Q: What unit-cell volume has been measured for Lu3Mn3Ga2Si (P-62m, 9 atoms per cell, diffraction)?
A: 169 Å³.